Calculated properties

With optB88-vdW, we obtain for rutile cobalt(II) fluoride a spin magnetic moment of Co of 2.51 Bohr magnetons. In the lab, it shows an ordered moment of 2.57 μB (rutile, powder, for Co, neutron diffraction).